Computed values

UBeB₁₂ (uranium beryllium boride) [F-43m] by r²SCAN → formation energy from the elements -0.21 eV per atom
intermetallic Y₂CoGa₈ [P4/mmm] by r²SCAN → current spin polarization P (majority minus minority) 0.0 %, minimum plasma energy ħω_p over all directions 3.30 eV, plasma frequency maximized over polarization directions 5.72 eV, ρ0λ 14.8 10⁻¹⁶ Ω m², resistivity scaling figure of merit ρλ (best axis) 11.8 10⁻¹⁶ Ω m², resistivity scaling figure of merit ρ0 × λ (worst axis) 30.2 10⁻¹⁶ Ω m²
ZnCr₂O₄ (zinc chromite) [Fd-3m] by HSE → calculated band gap 4.60 eV
ZrNiP [Pnma] by r²SCAN → mean atomic volume 14.1 Å³ per atom
LuCd2NbO6 [R3] by r²SCANh → calculated band gap 4.35 eV
W₂MoN₃ (tungsten molybdenum nitride) [P-6m2] by PET-MAD-S 1.6 (machine-learned potential) → incompressibility 320 GPa
intermetallic LiSc₂Sn₂ [P4/mbm] by GGA-PBE → crystal density 4.86 g/cc, ΔE vs. competing phases 95 meV/atom, atomization energy per atom 3.74 eV per atom, DOS at EF 0.70 per eV per atom
ScAl3 [Pm-3m], on the lattice of RhAl3 by revPBE → D(E) averaged from about 0.2 eV below to about 0.2 eV above EF 0.257 states/eV per atom
Ba₂O(CN₂) [R-3m] by HSE06+D3 → calculated band gap 3.77 eV
delafossite CuLaO₂ [R-3m] by PET-OMAD-S (machine-learned potential) → mean atomic volume 18.0 Å³ per atom; vs measured: volume 18.10 Å³/atom (diffraction)
ThIr5 [P6/mmm] by r²SCAN → mean atomic volume 17.6 Å³ per atom; vs measured: volume 17.48 Å³/atom (diffraction)
AlNb₂O₂(PO₄)₃ [P1] by r²SCAN → crystal density 2.74 g/cc, ΔE vs. competing phases 57 meV/atom, atomization energy per atom 6.01 eV per atom